Values from experiment

composition	unit cell volume (measured)
CuH4Cl2O2 (Pmna, 18 atoms per cell, diffraction)	222.1 Å³, or 12.34 Å³ per atom
TiTe (P63/mmc, 4 atoms per cell, diffraction)	81.85 Å³, or 20.46 Å³ per atom
ThB4 (tetragonal, P4/mbm, 20 atoms per cell)	216.9 Å³, or 10.84 Å³ per atom
FePH4O6 (P21/c, Z = 4, 295 K, diffraction)	449.1 Å³, or 9.36 Å³ per atom
Cr2CuS4 (Fd-3m, Z = 8, diffraction)	945.2 Å³, or 16.88 Å³ per atom
HgTe (F-43m, Z = 4, 300 K)	265.8 Å³, or 33.23 Å³ per atom
TbB6 (cubic, CsCl type, Pm-3m, Z = 1)	69.02 Å³, or 9.86 Å³ per atom
BaTiO3 (P4mm, Z = 1, diffraction)	64.28 Å³, or 12.86 Å³ per atom
C10H4Cl2CuN4S4 (P-1, 25 atoms per cell, 298 K, diffraction)	343.5 Å³, or 13.74 Å³ per atom
K2AlSO4F3 (Pbcn, Z = 4, diffraction)	614.7 Å³, or 13.97 Å³ per atom
FeTi (CsCl structure, Pm-3m, 2 atoms per cell, 298 K)	26.38 Å³, or 13.19 Å³ per atom
CeAg2Ge2 (CeAl2Ga2 type, I4/mmm, 10 atoms per cell)	202.2 Å³, or 20.22 Å³ per atom